Computed values

r²SCAN+SOC predicts that Mg6SiSn [Amm2, orthorhombic] has a cell volume per atom of 21.2 A^3/atom. r2SCAN meta-GGA predicts that Ag4CdP12 [Pbcn, orthorhombic] has a cell volume per atom of 19.5 A^3/atom. r2SCAN meta-GGA predicts that MoO [P-1] has a cell volume per atom of 12.0 A^3/atom. GGA-PBEsol gives barium orthostannate [Pbam, orthorhombic] a cell volume per atom of 16.6 A^3/atom. As measured, Ba2SnO4 (I4/mmm) has a volume of 16.17 Å³/atom (diffraction). TPSS predicts that AlBAs2 [R3m] (-2% biaxial strain in the (0001) plane) has a cell volume per atom of 18.0 A^3/atom. r2SCAN meta-GGA gives La3Mg2Pd2Si4 [Immm] a cell volume per atom of 22.1 A^3/atom. r2SCAN meta-GGA gives barium tetrafluoroborate [Fddd, orthorhombic] a cell volume per atom of 14.1 A^3/atom. In experiments on Ba(BF4)2 (C2/m), the volume is 12.61 Å³/atom (200 K, diffraction). r²SCAN+rVV10 gives Cu3InO3 [Pnna, orthorhombic] a cell volume per atom of 12.4 A^3/atom. r²SCAN+U+rVV10 predicts that cobalt(II) chloride [P42/nmc, tetragonal] has a cell volume per atom of 23.7 A^3/atom. In the lab, CoCl2 (R-3m) shows a volume of 21.09 Å³/atom (diffraction). r²SCAN+rVV10 predicts that C6H10N8O5 [P-1] has a cell volume per atom of 8.6 A^3/atom. Experimentally, it has a volume of 8.95 Å³/atom (150 K, diffraction). r²SCAN+rVV10 predicts that K2YNpSe4 [P2/m] has a cell volume per atom of 29.4 A^3/atom. r2SCAN meta-GGA predicts that CsCl-type AuTm has a cell volume per atom of 21.8 A^3/atom. Experimentally, AuTm (Pm-3m) has a volume of 21.80 Å³/atom (diffraction). r²SCAN+rVV10 gives Sb3Sc4Se [Cmmm, orthorhombic] a cell volume per atom of 23.9 A^3/atom. DFT-LDA gives rock-salt TiN [Fm-3m] (+0.5% biaxial strain in the (001) plane) a cell volume per atom of 9.2 A^3/atom. As measured, unstrained TiN (Fm-3m) has a volume of 9.49 Å³/atom (diffraction). r²SCAN+D4 predicts that germanium monosulfide [R-3m, rhombohedral] has a cell volume per atom of 21.4 A^3/atom. When GeS (Pnma) is measured, the volume is 20.48 Å³/atom (diffraction). GGA-PBEsol predicts that AlAsGaSb [Pmm2, orthorhombic] (-1% biaxial strain in the (001) plane) has a cell volume per atom of 25.5 A^3/atom. r2SCAN meta-GGA gives Ba2GeS2Se2 [P21/m, monoclinic] a cell volume per atom of 29.7 A^3/atom. HSE06+D3(BJ) predicts that HfPt3S8 [P-3m1, trigonal] (-3% biaxial strain in the (0001) plane) has a cell volume per atom of 17.8 A^3/atom. vdW-DF-C09 gives chalcopyrite silver aluminium sulfide (+1% uniaxial strain along [001]) a cell volume per atom of 21.1 A^3/atom. Measurements on unstrained AgAlS2 (I-42d) find a volume of 20.80 Å³/atom (diffraction). MACE-MPA-0 (machine-learned potential) gives scandia [P63/mmc, hexagonal] a cell volume per atom of 12.5 A^3/atom. As measured, Sc2O3 (Ia-3) has a volume of 11.80 Å³/atom (diffraction). r2SCAN meta-GGA predicts that Ru4Sc3Sn [R-3m, rhombohedral] has a cell volume per atom of 16.3 A^3/atom. GGA-PBEsol predicts that Ti2NbSi2 [P4/mbm] has a cell volume per atom of 15.0 A^3/atom. r²SCAN+U predicts that F6Ra2V [P21/c, monoclinic] has a cell volume per atom of 18.4 A^3/atom. GGA-PBEsol gives PdIn2 [I4/mcm] (+0.8% biaxial strain in the (100) plane) a cell volume per atom of 20.2 A^3/atom. r²SCAN+U gives CrTiIrO6 [P42nm] a cell volume per atom of 10.3 A^3/atom. r2SCAN meta-GGA gives Li15Si4 [I-43d, cubic] a cell volume per atom of 15.8 A^3/atom. As measured, Li15Si4 (I-43d) has a volume of 16.06 Å³/atom (298 K, diffraction). r2SCAN meta-GGA predicts that Sr4N2FCl [R-3m] has a cell volume per atom of 20.9 A^3/atom. r2SCAN meta-GGA gives Ca2H2Se [I4/mmm, tetragonal] a cell volume per atom of 16.9 A^3/atom. PET-MAD-S 1.6 (machine-learned potential) predicts that AgF8Sc2 [C2/m, monoclinic] has a cell volume per atom of 12.7 A^3/atom. MACE-MPA-0 (machine-learned potential) predicts that Ge2O3 [P21/c, monoclinic] has a cell volume per atom of 11.6 A^3/atom. SevenNet-0 (machine-learned potential) predicts that Mo8NbW2 [C2/m, monoclinic] (-2.4% biaxial strain in the (010) plane) has a cell volume per atom of 16.0 A^3/atom. r2SCAN meta-GGA predicts that calcium zirconium selenide [P21/m, monoclinic] has a cell volume per atom of 28.1 A^3/atom.